Calculated properties

At the a dielectric-dependent hybrid + spin-orbit coupling level, the interface of LaAl₀.₅Sc₀.₅O₃ with SrGeO₃ (substrate: SrTiO₃(001)) (remark: this method failed a lab check: barrier for electrons) shows a conduction band offset ΔEc (positive if lower in LaAl₀.₅Sc₀.₅O₃) of -4.185 eV.
According to r2SCAN, Mo₂Ni₃Si in P6₃/mmc has a volume per atom of 12.0 Å3/atom.
At the HSE06 level, zinc molybdate in C2/c shows a calculated lowest direct bandgap of 4.22 eV and a bandgap calculated with spin–orbit coupling (SOC) of 4.08 eV. Experimentally, ZnMoO4 (P2/c) has an optical gap of 3.17 eV (at an unstated temperature, by optical absorption, on a powder of microcrystals). Experimentally, ZnMoO4 (wolframite, P2/c) has a band gap of 3.22 eV.
At the r2SCAN+rVV10 level, AgNbO(SeO₃)₂ in Cmcm shows a K/μ of 1.34, a longitudinal sound velocity of 4.45 km/s, a transverse sound velocity of 2.72 km/s, a mean acoustic wave velocity of 3.01 km/s, a Debye temperature TD of 374 K and a minimum lattice contribution to the thermal conductivity of 0.96 W m-1 K-1.
At the r2SCAN level, Rb2Li2PuO6 in R-3m shows a magnitude of e²qQ/h at the Li site of 0.405 MHz, a highest NQR transition frequency for Li of 0.203 MHz, an O-site Vzz of 5.64 ×10²¹ V/m², an EFG asymmetry parameter η at the O site of 0.03, a magnitude of e²qQ/h at the O site of 3.49 MHz and a highest NQR transition frequency for O of 1.05 MHz.
At the r2SCAN+rVV10 with HSE06 band edges level, N_O in Bi₃B₅O₁₂ in Pnma (direct coordinates 0.28 0.25 0.55, Wyckoff symbol 4c) shows an Ec − ε(2+/3+) of 4.53 eV, an ε(+/2+) − Ev of 1.26 eV, an Ec − ε(+/2+) of 3.44 eV, an ε(-/+) − Ev of 1.36 eV and an Ec − ε(-/+) of 3.34 eV.
According to BLYP, BaSrAgBi in F4̄3m (P = 4 GPa) has a softest optical mode frequency at q = 0 (negative if unstable) of 65.08 cm-1.
According to HSE06, interstitial H in wolframite-type GaTaO4 in P2/c (remark: further charges may be stable) has an ε(0/+) − Ev of 4.84 eV, an Ec − ε(0/+) of 0.34 eV, an ε(-/0) − Ev of 5.00 eV and an Ec − ε(-/0) of 0.18 eV.
According to r2SCAN+rVV10, SrPu2S4 in Cmcm has a maximum sphere-projected spin moment of 4.65 μ_B and an E(best non-AM order) − E(best AM order) of -14 meV per magnetic atom.
According to r2SCAN+rVV10, Cs₄SnTe₄ in I4̄2m has a shear elastic modulus of 4 GPa and a Young's modulus E of 11 GPa.
At the HSE06 level, a (101̄0)-oriented Mg₃Y₃Rh₂Zn surface in P6̄2m (slab thickness = 12.8 Å) shows a calculated energy band gap of 0.00 eV.
At the r2SCAN+rVV10 level, C₁₄H₉CuN₆S in Ama2 shows a ΔEf of 0.06 eV/atom.
According to PBEsol, Hf_La× in LaHf₂Ir₂ in I4/mmm (25-atom simulation cell, with respect to the elemental phases) has a formation energy of 1.67 eV.
At the OFR2 level, RuPt in R3̄m shows a net spin moment of 0.00 Bohr magnetons per atom.
According to r2SCAN+rVV10, amorphous Sn39Ga22Zn22Al17 oxide (remark: a learned potential made the glass) has a k_min(300 K) in the Cahill-Pohl model of 1.0 W m-1 K-1, a high-temperature amorphous limit of thermal conductivity (Cahill–Pohl) of 1.2 W m-1 K-1, a longitudinal acoustic (LA) sound velocity vLA of 5.52 km/s and a transverse acoustic velocity of 2.89 km/s.
According to r2SCAN+rVV10, Sr2Al6O11 in Pnnm has a shear elastic modulus of 71 GPa and a Young's modulus E of 180 GPa.